* LaNiBi (F-43m), at 300 K: r2SCAN third- to second-order force ratio F_3/F_2 in percent at classical thermal displacements 16, four-phonon percentage of the total scattering rate of heat-carrying phonons 22, 100 × κ_C/(κ_P + κ_C) 3
* hexagonal AgS2Ta (#194): r2SCAN interband ε_2 at 0.5 eV 0.01, interband ε_2 at 0.75 eV 3.4, interband ε_2 at 1 eV 11, interband ε_2 at 1.25 eV 11, interband ε_2 at 1.5 eV 12, interband ε_2 at 2 eV 12
* Cu4IrO4 (Fmmm): r2SCAN magnetization M 0.00 μB per atom
* monoclinic CoNiPt2 (#10), biaxially strained by +2.4% in the (001) plane, cell otherwise fixed: PBEsol+DMFT largest persistent d-electron local moment in the paramagnet 1.787 μ_B, maximum instantaneous local moment of a d shell 1.957 μ_B
* Fr2P3 (Fmmm): HSE06 calculated E_gap 1.36 eV
* zinc selenide (110) [F-43m]/barium titanate (010) [Amm2] interface: r2SCAN+rVV10 with HSE06 band edges valence band offset E_v(ZnSe) − E_v(BaTiO3) 2.65 eV, conduction band offset E_c(ZnSe) − E_c(BaTiO3) 1.48 eV
* Sc2Pd3Pt (R-3m): r2SCAN (remark: without LO-TO splitting) highest phonon wavenumber at q = 0 (without LO–TO splitting) 309 cm^-1
* (H3O)PF6 (P-1): r2SCAN+rVV10 hull distance 0.0 meV per atom, E_coh 3.90 eV/atom, ρ_calc 2.72 g/cc
* monoclinic O5Pt3Rh (#6): r2SCAN (remark: the magnetic order is undecided) magnetization M 0.01 μB per atom
* tetragonal Br8CsIn2Tl (#82): r2SCAN+rVV10 electric field gradient V_zz at Cs -0.21 ×10²¹ V/m², cesium electric field gradient (EFG) asymmetry parameter 0.00, size of the Cs NMR quadrupolar coupling C_Q 0.017 MHz, frequency of the uppermost Cs NQR line 0.004 MHz, electric field gradient V_zz at Tl 0.68 ×10²¹ V/m², thallium electric field gradient (EFG) asymmetry parameter 0.00
* hexagonal B2C2Ti2W (#187), (20-23) facet: r2SCAN surface energy σ 2.70 J/m^2
* Co2Mn3O8 (Pmn21), at 600 K: r2SCAN+U third- to second-order force ratio F_3/F_2 in percent at classical thermal displacements 19, four-phonon percentage of the total scattering rate of heat-carrying phonons 8, 100 × κ_C/(κ_P + κ_C) 7
* triclinic Na6O24P4Si2ZnZr3 (#1), (01-1) facet: r2SCAN+rVV10 surface energy σ 0.96 J/m^2
* orthorhombic CGaTi3 (#63), (010) facet, terminated by 2 Ga over 2 Ti: r2SCAN workfunction 4.47 eV
* cubic Au7Ni (#225): PET-OMat-S (machine-learned potential) minimum optical phonon frequency ω_min at the Γ point (imaginary modes negative) 32.64 cm^-1
* L12 Ir3Ti: SOGGA volume 14.0 Å³ per atom; vs measured: volume 14.36 Å³/atom (diffraction)